At the PBEsol+DMFT level, tetragonal Rh3CoGa4 (P4/mmm) shows an electronic heat capacity coefficient γ of 10.864 mJ/(mol K²). At the PBEsol+DMFT level, HfZr2NbS8 (C222) shows an electronic heat capacity coefficient γ of 13.90 mJ/(mol K²). According to PBEsol+DMFT, orthorhombic Zr2TiCo6Sn3 (Immm) has an electronic heat capacity coefficient γ of 85.04 mJ/(mol K²). According to PBEsol+DMFT, SrCa3Ru4P4 (I4mm) has an electronic heat capacity coefficient γ of 16.76 mJ/(mol K²). According to PBEsol+DMFT, triclinic Ti7AlO12 (P1) (remark: doubtful: the cells may differ in a second way, such as a distortion that only some of them made, so their differences needn't come from the stated change) has an electronic heat capacity coefficient γ of 92.40 mJ/(mol K²). At the PBEsol+DMFT level, monoclinic CoRu5Sn6 (C2/m) (biaxially strained by +1.2% in the (001) plane) shows an electronic heat capacity coefficient γ of 72.59 mJ/(mol K²). According to PBEsol+DMFT, a (100) film of IrNi4 (parent-cubic {310} orientation, thickness of about 8 Å, with replacement of the outermost nickel by platinum) has an electronic heat capacity coefficient γ of 45.370 mJ/(mol K²). At the PBEsol+DMFT level, triclinic Y3CuSe6 (P-1) shows an electronic heat capacity coefficient γ of 2.36 mJ/(mol K²). According to PBEsol+DMFT, cubic WCo2 (Fd-3m) has an electronic heat capacity coefficient γ of 14.619 mJ/(mol K²). At the PBEsol+DMFT level, triclinic BaSrPd4Sn4 (P-1) shows an electronic heat capacity coefficient γ of 10.68 mJ/(mol K²). At the PBEsol+DMFT level, hexagonal Co6ZnGaSn4 (P6/mmm) shows an electronic heat capacity coefficient γ of 75.36 mJ/(mol K²). According to PBEsol+DMFT, orthorhombic MnNiSeS (Pmm2) (uniaxially strained by +1% along [010]) has an electronic heat capacity coefficient γ of 12.500 mJ/(mol K²). According to PBEsol+DMFT, cubic La2Rh (Fm-3m) has an electronic heat capacity coefficient γ of 6.336 mJ/(mol K²). According to PBEsol+DMFT, Ca2CuO3 (Immm) (at 15 GPa) has an electronic heat capacity coefficient γ of 4.464 mJ/(mol K²). At the PBEsol+DMFT level, cubic TiWZn4 (F-43m) shows an electronic heat capacity coefficient γ of 6.060 mJ/(mol K²). At the PBEsol+DMFT level, orthorhombic Ru2Pt (Immm) shows an electronic heat capacity coefficient γ of 6.702 mJ/(mol K²). At the PBEsol+DMFT level, hexagonal ScNi6P4 (P-6m2) shows an electronic heat capacity coefficient γ of 11.36 mJ/(mol K²). Measurements on NbB2 (P6/mmm) find a Sommerfeld coefficient of 2.22 mJ/(mol K²) (roughly, below 10 K, by relaxation calorimetry, on a polycrystal). At the PBEsol+DMFT level, orthorhombic niobium diboride (NbB2) (Pmmn) shows an electronic heat capacity coefficient γ of 4.398 mJ/(mol K²). According to PBEsol+DMFT, Ti4SiC2S (Amm2) has an electronic heat capacity coefficient γ of 7.760 mJ/(mol K²). At the PBEsol+DMFT level, monoclinic VTaNbC3 (C2) shows an electronic heat capacity coefficient γ of 7.104 mJ/(mol K²). At the PBEsol+DMFT level, rhombohedral Ti2Se3 (R-3c) (biaxially strained by -0.5% in the (0001) plane) shows an electronic heat capacity coefficient γ of 16.885 mJ/(mol K²). According to PBEsol+DMFT, AgCu2O4 (P-1) (P-1 order with 67% unlike pairs) has an electronic heat capacity coefficient γ of 9.492 mJ/(mol K²). According to PBEsol+DMFT, Ru2CO (I41/amd) has an electronic heat capacity coefficient γ of 10.464 mJ/(mol K²). According to PBEsol+DMFT, orthorhombic Mo2RhNi (Pmmm) has an electronic heat capacity coefficient γ of 10.080 mJ/(mol K²). At the PBEsol+DMFT level, Co2PdPt2 (C2/m) shows an electronic heat capacity coefficient γ of 104.15 mJ/(mol K²). According to PBEsol+DMFT, trigonal CoCuIn3 (P3m1) (biaxially strained by +1% in the (11-20) plane) has an electronic heat capacity coefficient γ of 6.685 mJ/(mol K²). According to PBEsol+DMFT, rhombohedral SbRuO3 (R3c) has an electronic heat capacity coefficient γ of 7.280 mJ/(mol K²). At the PBEsol+DMFT level, D019 WCo3 (P63/mmc) shows an electronic heat capacity coefficient γ of 18.080 mJ/(mol K²). At the PBEsol+DMFT level, D019 Fe3Ga (P63/mmc) (+1.6% uniaxial strain along [0001], other dimensions held) shows an electronic heat capacity coefficient γ of 85.32 mJ/(mol K²). According to PBEsol+DMFT, tetragonal MnRe3Ga4Si4 (I4mm) has an electronic heat capacity coefficient γ of 1.16 mJ/(mol K²). At the PBEsol+DMFT level, tetragonal Rh2ZnGe (P4/mmm) shows an electronic heat capacity coefficient γ of 3.820 mJ/(mol K²). At the PBEsol+DMFT level, ZrCo2Al (P4/mmm) (P4/mmm order with 33% unlike pairs) shows an electronic heat capacity coefficient γ of 9.216 mJ/(mol K²).